{"formula": "CoTiO3", "sg": "R-3", "measured": "standard entropy 94.4 J/(mol K) (polycrystal, 298.15 K, heat-pulse calorimetry), heat capacity 108.1 J/(mol K) (300 K)", "xc": "harmonic phonons (r2SCAN+U, with PBEsol+U's Born charges)", "ratio of upper to lower edge of the lowest phonon band gap (r2SCAN+U, 1 if no gap)": 1, "zero-point energy (r2SCAN+U) [meV per atom]": 68.5, "vibrational entropy at 298 K (r2SCAN+U) [J/(mol K)]": 86.0, "r2SCAN+U harmonic constant-volume heat capacity at 298 K [J/(mol K)]": 94.5}
{"formula": "Be2Ba3Si2O9", "sg": "C2", "xc": "PBEsol, quasi-harmonic to first order, at constant pressure", "heat capacity at constant pressure at 300 K by PBEsol [J/(mol K)]": 285}
{"formula": "BaY2O4", "sg": "Fd-3m", "xc": "PBEsol, harmonic", "edge ratio ν_high/ν_low of the lowest-frequency vibrational band gap calculated with PBEsol (1 if no gap opens)": 1.06, "ZPE (PBEsol) [meV per atom]": 51.5, "phonon entropy at 298 K calculated with the PBEsol functional [J/(mol K)]": 167.3}
{"formula": "Ga2PBi", "sg": "I-42d", "xc": "PET-OMAD-S (machine-learned potential)", "lowest Γ-point phonon frequency excluding acoustic modes (imaginary reported as negative) [cm^-1]": 46.32, "coefficient of linear expansion at 300 K averaged over the three principal axes [ppm/°C]": 6.811, "average Grüneisen parameter at 300 K": 0.725, "Cp (300 K) [J/(mol K)]": 93.24, "S at 298.15 K [J/(mol K)]": 146.96}